Simulation summary

formula & space group & method & result & measured \\
\hline
Lu5CdSc5SiO18 & Pc, #7 & r2SCAN0 & theoretical least direct gap 6.10 eV; density 6.81 g/cm³; energy above competing phases 78 meV/atom & - \\
SbF3 & P4/nmm, #129 & HSE06 & theoretical least direct gap 4.60 eV; theoretical band gap with spin-orbit coupling 4.22 eV; theoretical least direct gap with spin-orbit coupling 4.22 eV & SbF3 (Ama2): optical gap = 4.3 eV (UV-vis-NIR absorption edge) \\
cubic GeTe & Fm-3m & HSE06 & theoretical least direct gap 0.42 eV; theoretical band gap with spin-orbit coupling 0.28 eV; theoretical least direct gap with spin-orbit coupling 0.28 eV & GeTe (amorphous): optical gap = 0.52 eV (298 K, photon energy where absorption coefficient is 100 cm-1) \\
matlockite-type CaIF & P4/nmm, #129 & HSE06 & theoretical least direct gap 5.36 eV; theoretical band gap with spin-orbit coupling 5.00 eV; theoretical least direct gap with spin-orbit coupling 5.00 eV & - \\
C6H6Br2O3 & C2/c & HSE06 & theoretical least direct gap 4.59 eV; theoretical band gap with spin-orbit coupling 4.08 eV & - \\
Mg3H5F & P2/m, #10 & HSE06 & theoretical least direct gap 5.91 eV; theoretical band gap with spin-orbit coupling 5.15 eV & - \\
GeOF2 & Pnnm, #58 & r2SCAN+rVV10 & theoretical least direct gap 3.92 eV & - \\
sodium thallium manganese bromide (NaTlMnBr6) & P312, #149 & HSE06 & theoretical least direct gap 1.36 eV; theoretical band gap with spin-orbit coupling 1.12 eV & - \\
Sr3SbCl3 & Pm-3m, #221 & HSE06 & theoretical least direct gap 2.40 eV; theoretical band gap with spin-orbit coupling 2.24 eV; theoretical least direct gap with spin-orbit coupling 2.24 eV & - \\
LuHPo & P-6m2, #187 & HSE06 & theoretical least direct gap 2.24 eV; theoretical band gap with spin-orbit coupling 1.27 eV; theoretical least direct gap with spin-orbit coupling 1.55 eV & - \\
C16H13BrOS & Cc, #9 & HSE06 & theoretical least direct gap 2.50 eV; theoretical band gap with spin-orbit coupling 2.50 eV & - \\
cesium titanium selenide (Cs2TiSe4) & C2/m, #12 & HSE06 & theoretical least direct gap 2.53 eV; theoretical band gap with spin-orbit coupling 2.48 eV & - \\
BaNb3O7N & Cm, #8 & HSE06 & theoretical least direct gap 2.17 eV; theoretical band gap with spin-orbit coupling 2.16 eV & - \\
ZnSeO4 & Pmn21 & HSE06 & theoretical least direct gap 4.62 eV; theoretical band gap with spin-orbit coupling 4.53 eV & - \\
K2(OH)Br & P21/m, #11 & HSE06 & theoretical least direct gap 5.17 eV; theoretical band gap with spin-orbit coupling 5.16 eV & - \\
rubidium thallium chloride (RbTlCl3) & R-3, #148 & HSE06 & theoretical least direct gap 2.66 eV; theoretical band gap with spin-orbit coupling 2.20 eV; theoretical least direct gap with spin-orbit coupling 2.64 eV & - \\